Computed values

ScCuSi [Pnma] by DFT (r2SCAN) → convex hull distance ΔE_hull 0.0 meV per atom, E_coh per atom 4.89 eV per atom, DOS at the Fermi level 0.30 per eV per atom, band value of the electronic specific heat coefficient 2.10 mJ/(mol K²), mass density 4.87 g cm⁻³; vs expt.: density 4.81 g/cm³ (TiNiSi type, X-ray density, X-ray diffraction)
orthorhombic Ga5PtPdCa [No. 44] by DFT (r2SCAN) → convex hull distance ΔE_hull 58 meV per atom, E_coh per atom 3.86 eV per atom, DOS at the Fermi level 0.25 per eV per atom, band value of the electronic specific heat coefficient 4.80 mJ/(mol K²), mass density 7.92 g cm⁻³, formation energy per atom including spin-orbit coupling -0.594 eV per atom
tetragonal niobium digermanide (NbGe2) [No. 139] by PBEsol+DMFT → Sommerfeld coefficient γ 2.292 mJ/(mol K²); vs expt.: NbGe2 (P6222): Sommerfeld coefficient 7.35 mJ/(mol K²) (by heat capacity, on a single crystal)
trigonal Al2Mg2Te2Se3 [No. 164] by r²SCAN+rVV10 → isochoric molar heat capacity at 50 K 73.8 J/(mol K), isochoric molar heat capacity at 100 K 138.6 J/(mol K), isochoric molar heat capacity at 200 K 190.8 J/(mol K), isochoric molar heat capacity at 298 K 207.9 J/(mol K), isochoric molar heat capacity at 600 K 219.6 J/(mol K), isochoric molar heat capacity at 1000 K 223.2 J/(mol K)
monoclinic SnN2S2 [No. 12] by r²SCAN+rVV10 → isochoric molar heat capacity at 50 K 44.0 J/(mol K), isochoric molar heat capacity at 100 K 75.0 J/(mol K), isochoric molar heat capacity at 200 K 101.0 J/(mol K), isochoric molar heat capacity at 298 K 108.5 J/(mol K), isochoric molar heat capacity at 600 K 115.5 J/(mol K), isochoric molar heat capacity at 1000 K 119.0 J/(mol K)
monoclinic Ni3GeS4 [No. 7] by PBEsol+DMFT → Sommerfeld coefficient γ 20.248 mJ/(mol K²)
Ca2MgAuN [P4/mmm] by DFT (r2SCAN) → convex hull distance ΔE_hull 87 meV per atom, E_coh per atom 3.60 eV per atom, DOS at the Fermi level 0.48 per eV per atom, band value of the electronic specific heat coefficient 5.65 mJ/(mol K²), mass density 5.28 g cm⁻³, formation energy per atom including spin-orbit coupling -0.797 eV per atom
monoclinic Cu2UBa2As4 [No. 12] by r²SCAN+rVV10 → convex hull distance ΔE_hull 2 meV per atom, E_coh per atom 4.35 eV per atom, DOS at the Fermi level 0.58 per eV per atom, band value of the electronic specific heat coefficient 12.24 mJ/(mol K²), mass density 7.00 g cm⁻³, formation energy per atom including spin-orbit coupling -0.917 eV per atom